DFT results

When CoLiTe2 [R-3m] is calculated with DFT (PBEsol), the lowest zone-center optical phonon frequency (negative if imaginary) is 108.3 cm⁻¹.
When a neutral In vacancy in Au3In [Pmmn] (32-atom cell) is calculated with DFT (PBEsol), the mean radial shift ⟨Δr⟩ of the defect's first neighbours (negative if inward) is -0.059 angstrom and the maximum change in position of a host atom is 0.106 angstrom.
When NbTaLuYO8 [P2] is calculated with MACE-MPA-0 (machine-learned potential), the atomic volume is 12.4 Å^3/atom.
We ran r2SCAN meta-GGA on RbNaMn2P2 [P4/nmm] and found that its maximum on-site magnetic moment is 3.84 μ_B, its magnetic polarization J is 0.00 T and its energy of the lowest non-ferromagnetic order relative to the ferromagnetic state is -492 meV per magnetic atom.
We ran r2SCAN, Reuss's bound at 300 K on Y2Ir3Al9 [Cmcm] and found that its bulk modulus in the Reuss approximation at T = 300 K from the r2SCAN meta-GGA is 134.4 GPa.
When δ-YH2 is calculated with r2SCAN meta-GGA, the Drude plasma frequency calculated with r2SCAN is 4.75 eV, the r2SCAN square-wire resistivity ρ (w = 8 nm, T = 300 K) is 26.8 μΩ·cm, the ρph(77 K) from Ziman's resistivity formula is 2.08 μΩ·cm, the phonon-limited (1/ρ)(dρ/dT) at T = 300 K from r2SCAN is 0.415 % per K, the τ_Drude (300 K, r2SCAN) is 13.6 fs and the resistivity anisotropy ρ_max/ρ_min (r2SCAN) is 1. Measurements on YH2 (Fm-3m) find a plasma energy of 4.45 eV (film, ellipsometry).
When AlCu2 [Fddd] is calculated with r2SCAN meta-GGA, the ρ is 6.90 g/cm^3, the formation energy ΔEcp relative to the most competing phases is 49 meV per atom, the atomization energy per atom is 3.98 eV atom⁻¹ and the density of states at the Fermi energy is 0.24 per eV per atom.
When Pd (biaxially strained by -3% in the (001) plane) is calculated with DFT (PBEsol), the ρ is 12.33 g/cm^3, the mean NN distance is 2.659 angstrom, the minimum first-shell coordination distance d_min of Pd is 2.659 angstrom, the d_max from Pd to its first coordination shell is 2.764 angstrom and the (001) out-of-plane strain is 4.572 %. In experiments on unstrained Pd (fcc, Fm-3m), the density is 12.01 g/cm³ (298 K).
When BaGe2 [P-3m1] is calculated with DFT (PBEsol), the ΘD (elastic) is 253.1 K.
When IrP2 [Pa-3] is calculated with r2SCAN meta-GGA, the atomic volume is 15.4 Å^3/atom.
We ran r2SCAN meta-GGA on B2 TlYb and found that its atomic volume is 27.4 Å^3/atom. When it is measured, the volume is 28.00 Å³/atom (diffraction).
When Bi2GeTe4 [R-3m] is calculated with rev-vdW-DF2, the enthalpy of formation is -0.18 eV atom⁻¹. In experiments on it, the formation enthalpy is -149.8 kJ/mol (298 K, EMF).